| formula | space group | system | experiment | functional | result |
|---|---|---|---|---|---|
| triclinic ordered Cs<sub>2</sub>Te<sub>0.5</sub>S<sub>2.5</sub> | P1 | - | - | r2SCAN | computed smallest direct band-gap energy E<sub>g</sub>,dir 1.57 eV; computed E<sub>g</sub> (with SOC) 1.56 eV |
| monoclinic SnTl<sub>2</sub>S<sub>3</sub> | C2/m | - | density = 6.34 g/cm³ (monoclinic) | r2SCAN+rVV10 | D<sub>calc</sub> 6.50 g/cm^3; E<sub>coh</sub> 3.39 eV per atom |
| Sr2CoRuO6 | P-1 | - | - | r2SCAN | D<sub>calc</sub> 6.00 g/cm^3; E<sub>compound</sub> − E<sub>competing</sub> phases 6 meV per atom; E<sub>coh</sub> 5.25 eV per atom |
| LiTlTe | Pnma | - | - | r2SCAN, of the electrons alone, at long wavelengths | optical birefringence 0.264; index of refraction (n) 3.257 |
| trigonal ReSSe | P-3m1 | 2D form, 3 ML | - | PBE+D3(BJ) | cleavage energy E<sub>cl</sub> 0.70 J m-2 |
| monoclinic ScAgTl<sub>2</sub>Cl<sub>6</sub> | C2/m | - | - | r2SCAN+rVV10 | maximum zone-center phonon frequency without the nonanalytic correction 306 cm^-1; position of the strongest Raman peak between 120 and 400 cm⁻¹ 306 cm^-1; absolute Raman efficiency of the dominant line in the 120–400 cm⁻¹ window 248.5 10⁻⁹ per cm and steradian; combined scattering efficiency of all Raman peaks from 120 to 400 cm⁻¹ (longitudinal optical phonons omitted) 512.4 10⁻⁹ per cm and steradian; Raman peak area ratio A(strongest, 120–400 cm⁻¹)/A(total above 50 cm⁻¹) for non-LO modes 45 % |
| tetragonal PtV(101) surface | P4/mmm | - | - | PBE | E<sub>vac</sub> − E<sub>F</sub> 4.97 eV |
| tetragonal NiNb<sub>4</sub>Si | P4/mcc | - | - | r2SCAN | magnetization M 0.00 Bohr magnetons per atom |
| cubic TaRb<sub>3</sub>Se<sub>4</sub> | I-43m | - | - | PBE | D<sub>calc</sub> 4.14 g/cm^3; E<sub>coh</sub> 3.74 eV per atom |
| NaSi2N3 | Cmc21 | -2.4% uniaxial strain along [010] | - | PBEsol | low-frequency dielectric constant 8.3 |
| trigonal VMoC<sub>2</sub> | P-3m1 | - | - | r2SCAN | ab-plane ρ × λ 7.408 10⁻¹⁶ Ω m²; ρ<sub>0</sub> × λ (∥ c) 7.589 10⁻¹⁶ Ω m² |
| hexagonal AgBaSb | P6<sub>3</sub>/mmc | - | volume = 30.99 Å³/atom (diffraction) | optB88-vdW | V/N 32.8 Å³/atom |
| tetragonal ZrCuBaRbO<sub>4</sub> | P4/nmm | - | - | HSE06 | computed smallest direct band-gap energy E<sub>g</sub>,dir 4.17 eV |
| zinc blende beryllium selenide | F-43m | under an applied pressure of 6 GPa | BeSe (sphalerite, F-43m) at ambient pressure: a = 5.139 Å (298 K), density = 4.315 g/cm³ | PBEsol | lattice constant a 5.028 angstrom; D<sub>calc</sub> 4.596 g/cm^3; average nearest-neighbor distance 2.177 angstrom; shortest Be nearest-neighbour distance 2.177 angstrom; first-shell Be bond distance (max.) 2.177 angstrom; volume change -6.400 % |
| hexagonal MoNbCsN<sub>4</sub> | P6<sub>3</sub> | temperature: 300 | - | Boltzmann equation in r2SCAN | direction-averaged lattice contribution to the thermal conductivity at 300 K from Boltzmann transport theory at the r2SCAN level 1.72 W/(m K); lowest principal lattice thermal conductivity at 300 K from the phonon Boltzmann equation with r2SCAN force constants 1.36 W/(m K); κ<sub>L</sub>,max/κ<sub>L</sub>,min at 300 K (r2SCAN, BTE) 1.79 |
| fluorite-type Ga<sub>2</sub>Au | - | -1.5% [001] uniaxial strain | unstrained Ga2Au (Fm-3m): volume = 18.57 Å³/atom (diffraction) | PBE | V/N 19.8 Å³/atom |